tetragonal In5AgTe4S4 (P-42m) was studied in r²SCAN, where its optical dielectric constant calculated with r2SCAN equals 8.09.
Within r²SCAN, rhombohedral TiGeCl6 (R3) is found to have an optical dielectric constant calculated with r2SCAN of 4.99.
orthorhombic Zn5(CN2)4(OH)F (Imm2) was studied in r²SCAN, where its optical dielectric constant calculated with r2SCAN equals 3.21.
AlPO4 (P42/mmc) was studied in r²SCAN, where its optical dielectric constant calculated with r2SCAN equals 2.01. As measured, AlPO4 (P3221) has an electronic permittivity of 2.35 (along c, optical value quoted from Weber's handbook).